First-principles data

compound  system  functional  volume [Å³ per atom]  experiment
β-Mg2Si  -1.5% uniaxial strain along [001]  WC  21.3  unstrained Mg2Si (Fm-3m): volume 21.22 Å³/atom (diffraction)